Within MS0, MgBeZn4S6 [P3m1] is found to have an average volume per atom of 19.3 Å3/atom.

Within PBEsol, ScBi3Ru2O9 [C2/m] (at 10 GPa) (remark: doubtful) is found to have an average volume per atom of 12.1 Å3/atom.

Within HSE06, Cs2P4O11 [#18] is found to have an average volume per atom of 21.7 Å3/atom.

Measurements on unstrained SmCo3B2 (P6/mmm) find a volume of 11.29 Å³/atom (diffraction). SmCo3B2 [#191] (-3.6% uniaxial strain along [0001]) was studied in OFR2, where its average volume per atom equals 10.6 Å3/atom.

Within r2SCAN, Hf3Ta3GeSi2 [#189] is found to have an average volume per atom of 17.7 Å3/atom.

Experimentally, unstrained CdS (P63mc) has a volume of 25.12 Å³/atom (diffraction). Within HSE06, wurtzite CdS [P63mc] (-0.75% uniaxial strain along [1-100]) is found to have an average volume per atom of 25.4 Å3/atom.

In experiments on Sr3GeO (Pnma), the volume is 25.73 Å³/atom (diffraction). Within r2SCAN+rVV10, cubic antiperovskite Sr3GeO is found to have an average volume per atom of 25.3 Å3/atom.

CuCoF5 [#15] was studied in r2SCAN+U, where its average volume per atom equals 12.4 Å3/atom.

Cd2HgSe2Te [#8] was studied in HSE06, where its average volume per atom equals 31.1 Å3/atom.

In experiments on C3H4Cl2N4O4 (Cc), the volume is 12.22 Å³/atom (150 K, diffraction). C3H4Cl2N4O4 [Cc] was studied in r2SCAN+rVV10, where its average volume per atom equals 11.7 Å3/atom.

Li2Pd2Se [#224] was studied in r2SCAN, where its average volume per atom equals 17.9 Å3/atom.

NbZrGe2O8 [#111] was studied in r2SCAN, where its average volume per atom equals 10.8 Å3/atom.

Within PET-OMat-S (machine-learned potential), PbHgS2 [#26] is found to have an average volume per atom of 30.9 Å3/atom.

CdIBr [#156] was studied in r2SCAN+rVV10, where its average volume per atom equals 32.3 Å3/atom.

Ba2Ge2Bi [#194] was studied in r2SCAN, where its average volume per atom equals 33.6 Å3/atom.

Within r2SCAN+rVV10, PSeBr [#14] is found to have an average volume per atom of 27.6 Å3/atom.